compound	space group	system	theory	volume per atom [Å^3/atom]	experimental value
Ni15AlGe4	#123	-	r2SCAN meta-GGA	11.0	-
ordered In0.5Al0.5S	#46	-	PET-MAD-S 1.6 (machine-learned potential)	24.2	-
orthorhombic LaBO3	-	-	r2SCAN meta-GGA	12.4	volume = 12.39 Å³/atom (296 K, diffraction)
VRhSb	#216	-	TM	18.1	-
Pb2ScBiO6	#225	-	HSE06 hybrid DFT	14.1	-
ZrZn11	#141	-	r2SCAN meta-GGA	14.7	-
CsRbPtH2	#160	-	MACE-MPA-0+D3(BJ) (machine-learned potential)	29.0	-
PdIn3	Cmcm	-	r2SCAN meta-GGA	21.8	-
CsAgUSe3	Cmcm	-	r2SCAN+rVV10	30.1	volume = 29.85 Å³/atom (153 K, diffraction)
MoWAg2CuAl3	P4mm	1 + 1 superlattice	r2SCAN meta-GGA	15.2	-
Ni2AuIn	#123	-	AM05	14.1	-
HoCoGa5	#123	-	r2SCAN meta-GGA	16.7	-
ScPtPd2	#123	-	AM05	15.3	-
MgSnBr6	#148	(0001) in-plane biaxial strain of +3%	GGA-PBEsol	29.2	-
Sr2SmMgN3	C2/m	-	r2SCAN meta-GGA	19.6	-
TaTiSi2	#26	(2,2) superlattice	MACE-MPA-0 (machine-learned potential)	15.0	-